Computed values

Within r²SCAN, SiTe2 (I-42d) is found to have an atomic volume of 35 Å³ per atom. trigonal Ga$_4$Al$_4$Se$_7$S (P3m1, trigonal) was studied in rVV10, where its atomic volume equals 25 Å³ per atom. triclinic Mg$_4$TiN$_4$ (P$\bar{1}$, triclinic) was studied in r²SCAN, where its atomic volume equals 12 Å³ per atom. orthorhombic CO$_2$ (Pbcn, orthorhombic) (at 4.5 GPa) was studied in r²SCAN+D3(BJ)-ATM, where its atomic volume equals 11 Å³ per atom. Experiment gives CO2 (Pa-3) at ambient pressure a volume of 14.82 Å³/atom (150 K, diffraction).